First-principles data

crystal, symmetry, system, method, V/N [A^3/atom], measured
triclinic C₄H₄O₂, P1̄, -, rVV10, 10, "volume = 10.77 Å³/atom (226 K, diffraction)"
Rh3PtAl4, R-3m, -, PET-OMat-S (machine-learned potential), 14, -
cubic Cu2 Li1 Si1, Fm3̄m, -, DFT (PBEsol), 11, volume = 12.04 Å³/atom (diffraction)
ordered Hf₀.₅Zr₀.₅O₂, I4̄m2, external pressure of 7.5 GPa, DFT (PBEsol), 13, -